DFT results

Formula  Space group  System  Functional  Result  expt.
monoclinic WTi3O8  No. 12  (001) plane strained biaxially by -1%  r2SCAN  maximum local spin moment 0.826 μ_B; strain energy per atom 2.203 meV/atom; mean in-plane stress σ∥ (positive = tensile) -2.835 GPa  -
anticotunnite caesium sulphide  -  -  r²SCAN+rVV10  magnetic moment per atom 0.00 Bohr magnetons per atom  -
tetragonal NaFeGe  No. 129  -  r2SCAN  ρ_calc 4.35 g/cc; formation energy with respect to competing phases 112 meV/atom; atomization energy per atom 3.24 eV/atom; DOS at the Fermi level 0.46 per eV per atom  -
monoclinic copper(II) ferrite (CuFe2O4)  No. 8  -  r2SCAN  magnetization 0.80 T; absolute spin polarisation at the Fermi level 95 %; FM stabilisation energy against the most favourable competing order -150 meV per magnetic atom  CuFe2O4 (I41/amd): saturation magnetisation = 0.17 T (298 K, slow-cooled)
fluorite-type platinum dialuminide  No. 225  pressurized to 4.5 GPa  EAM (force field)  V/N 16.3 Å3/atom  PtAl2 (Fm-3m) at ambient pressure: volume = 17.20 Å³/atom (diffraction)
vacancy-ordered double perovskite caesium hafnium iodide  -  -  r2SCAN  polycrystalline Poisson's ratio ν (Hill average) 0.264; polycrystalline longitudinal elastic wave velocity vl 1.907 km s⁻¹; polycrystalline shear wave velocity 1.080 km s⁻¹; θD from the mean sound velocity 100.1 K  -
orthorhombic BaPd5P3  No. 63  -  PBEsol, at 300 K with vibrations  atomic volume at 300 K with phonon contributions (PBEsol) 17.22 Å3/atom  -
CaP6  Pm-3m  -  PBEsol  lowest optical phonon frequency at Γ (imaginary shown as negative) -167.9 cm^-1  -